* α-GeS: HSE06, on the structure from r2SCAN+D4 electronic permittivity in HSE06 9.89 [lab value: electronic permittivity 14.8 (along c)]